zinc-blende Sn0.5Ge0.5, (001) in-plane biaxial strain of -1.6% / DFT-PBE / cell volume per atom 29.4 Å^3/atom
trigonal hafnium molybdenum carbide (HfMoC) (space group #156) / DFT-PBEsol / lowest q = 0 optical phonon frequency ν_opt (minus sign if imaginary) 129.3 cm-1 / ρ_ph(300 K) in the ab plane 103.2 μΩ-cm / phonon-limited resistivity along the c axis at 300 K 139.8 μΩ-cm / electron-phonon coupling strength λ 0.637 / electronic mean free path ℓ at 300 K 1.744 nm
orthorhombic calcium cobalt platinum silicide (CaCoPt2Si2) (space group #65) / linear response in PBEsol / electron-phonon coupling strength 0.36
monoclinic Cr2NiSe2S2 (space group #12) / DFT-r2SCAN / m_h* along the heaviest direction 2.64 mₑ / VB1–VB2 splitting at the VBM 0.56 eV / closest approach in energy of the next band to the lowest conduction band in the vicinity of the CBM 0.17 eV / minimum splitting between the top two valence bands near the VBM 0.34 eV
trigonal ytterbium manganese antimonide (YbMn2Sb2) (space group #164), (0001) in-plane biaxial strain of -3% / r2SCAN+rVV10 (remark: 4f levels left out; 4f moments left out) / maximum local spin moment 4.146 μB / E_strained − E_unstrained 14.97 meV per atom / mean in-plane stress σ_∥ (positive = tensile) -3.205 GPa; vs experiment: unstrained YbMn2Sb2 (P-3m1): ordered moment = 3.6 μB (for Mn, give or take 0.1, by neutron diffraction)
beta-lithium metatitanate (space group #15) / DFT-r2SCAN / frequency of the highest optical mode at q = 0 neglecting LO–TO splitting 734 cm-1 / Raman efficiency of the most intense line between 120 and 400 cm⁻¹ 25.9 10⁻⁹ per cm and steradian / total Raman dS/dΩ (non-LO modes, 120–400 cm⁻¹) 141.3 10⁻⁹ per cm and steradian / peak area of the strongest Raman mode in the 120–400 cm⁻¹ region normalized to the area of the entire spectrum 3 %
triclinic manganese chromium fluoride (MnCrF6) (space group #2) / DFT-PBE / largest local moment 3.37 μB / μ_0M 0.00 T / energy of the lowest non-ferromagnetic order relative to the ferromagnetic state -6 meV per magnetic atom
tetragonal rubidium lithium selenide (RbLiSe) (space group #129) / DFT-PBEsol (remark: without LO-TO splitting) / highest Γ-point phonon frequency 358 cm-1
trigonal PbAg4SI4 (space group #156) / HSE06 with spin-orbit coupling / overall proportion of CBM spin polarization along one axis from HSE06 50 % / difference between the minimum direct gap and the fundamental gap (HSE06+SOC) 0.03 eV / ΔE_valley (VBM, HSE06) 0.000 meV
rhombohedral cesium lead fluoride (Cs5Pb3F15) (space group #160) / DFT-r2SCAN / mass density 5.47 g/cm³ / decomposition energy ΔE_d (compound minus competing phases) 19 meV per atom / cohesive energy of the solid 3.74 eV atom⁻¹
hexagonal copper rhodium oxide (CuRhO2) (space group #194), temperature: 300 / Boltzmann equation in PET-MAD, on a structure that the potential relaxed and DFT didn't / mean phonon thermal conductivity κ_ph at 300 K from the Peierls-Boltzmann equation with a learned interatomic potential 55.65 W/mK / κ_L along the highest-κ_L direction (BTE, MLIP, 300 K) 58.64 W/mK / lowest directional lattice thermal conductivity at 300 K from the Boltzmann transport equation with a machine-learning interatomic potential 49.69 W/mK / anisotropy factor κ_lat(max)/κ_lat(min) at T = 300 K from the BTE with MLIP force constants 1.18 / average isotopically pure lattice thermal conductivity at 300 K (BTE, machine-learning potential) 57.61 W/mK / average phonon broadening relative to mode frequency at 300 K from the BTE with a machine-learning force field 1.6 %
NbTiGe2 (space group Pmmm) / DFT-PBEsol / density of states within about 0.4 eV of the Fermi energy 0.578 states/eV per atom / Γ-point frequency of the computational cell's topmost phonon branch 319.2 cm-1
orthorhombic TmZn3 intermetallic (space group #62) / DFT-r2SCAN / ΔE_f -0.41 eV atom⁻¹
tetragonal tantalum tungsten germanide (TaW4Ge4) (space group #87) / DFT-r2SCAN / ΔE_f 0.04 eV atom⁻¹
orthorhombic TaCoNi intermetallic (space group #74) / DFT-r2SCAN / mass density 13.09 g/cm³
cubic YPtSb (yttrium platinum antimonide) (space group #216), pressurized to 1 GPa / PET-OMAD-S (machine-learned potential) / cell volume per atom 23.0 Å^3/atom; vs experiment: YPtSb (F-43m) at ambient pressure: volume = 23.05 Å³/atom (diffraction)
cubic ordered Cs1.5Rb0.5O (space group #224) / MACE-MPA-0 (machine-learned potential) / Γ-point frequency of the computational cell's topmost phonon branch 230.6 cm-1
orthorhombic potassium manganese oxide (KMn2O3) (space group #36) / r2SCAN+U / magnetization M 1.50 μB per atom
cubic copper beryllium arsenide (CuBeAs) (space group #216) / HSEsol / calculated minimum vertical gap between the valence and conduction bands 1.94 eV / mass density 5.83 g/cm³ / decomposition energy ΔE_d (compound minus competing phases) 109 meV per atom
WMoCSi (space group P3m1) / MACE-MPA-0 (machine-learned potential) / Hill shear modulus 86.06 GPa / Hill Young's modulus E_H 229.8 GPa / stiffness matrix element C11 344.7 GPa / stiffness matrix element C12 159.3 GPa / stiffness matrix element C13 187.1 GPa / stiffness matrix element C33 335.8 GPa
hexagonal cesium tantalum telluride (CsTaTe3) (space group #194) / DFT-r2SCAN / mass density 6.19 g/cm³ / cohesive energy of the solid 3.84 eV atom⁻¹ / density of states at the Fermi level 0.35 per eV per atom
trigonal Au2CuIn intermetallic (space group #156) / PET-OMAD-S (machine-learned potential) / lowest q = 0 optical phonon frequency ν_opt (minus sign if imaginary) 51.23 cm-1
cubic NaIn2 intermetallic (space group #216) / DFT-r2SCAN / mass density 4.89 g/cm³ / cohesive energy of the solid 2.11 eV atom⁻¹ / density of states at the Fermi level 0.48 per eV per atom
tetragonal GaBP2 (space group #115) / DFT-PBEsol / Hill shear modulus 83.96 GPa / Hill Young's modulus E_H 203.2 GPa / stiffness matrix element C11 233.7 GPa / stiffness matrix element C12 34.87 GPa / stiffness matrix element C13 72.35 GPa
trigonal KSbTeO6 (space group #149), temperature: 300 / Boltzmann equation in PET-MAD, on a structure that the potential relaxed and DFT didn't / coherence (tunnelling) conductivity normalised to total κ_L at 300 K (BTE, MLIP force constants) 2 % / fraction of the scattering of heat-carrying phonons arising from four-phonon (4ph) processes at 300 K in a Boltzmann transport calculation with a machine learning interatomic potential (MLIP) 6 % / Λ at κ_cum/κ_L = 0.5 (MLP-based phonon BTE, 300 K) 31.9 nm
orthorhombic mercury iodide (Hg3I) (space group #43) / r2SCAN+rVV10 / cell volume per atom 31.2 Å^3/atom
cubic calcium niobium oxide (CaNb3O3) (space group #221), (111) slab / DFT-r2SCAN / specific surface energy 0.87 J/m^2
quadruple perovskite Fe4Cu3DyO12 (space group #204) / r2SCAN+U (remark: 4f moments left out) / largest local moment 3.90 μB / μ_0M 0.00 T / energy of the lowest non-ferromagnetic order relative to the ferromagnetic state -200 meV per magnetic atom
trigonal HfSiC2 (space group #156) / DFT-PBEsol / static dielectric constant ε_0 18.0
orthorhombic calcium manganese iron oxide (Ca2MnFeO5) (space group #26) / DFT-r2SCAN / maximum altermagnetic spin splitting 0.06 eV / average altermagnetic spin splitting 0.013 eV / stabilization energy of the best altermagnetic state over the best non-altermagnetic state 7.6 meV per magnetic atom
Cu/Co1/Ni3/Co1/Rh1/Cu2/Zn1 (ε = +2%) / DFT-PBEsol / elastic energy E_el of the magnetic film plus cap 1.22 J/m^2
SrSi (space group Cmcm) / DFT-PBEsol / cell volume per atom 26.7 Å^3/atom; vs experiment: volume = 27.64 Å³/atom (diffraction)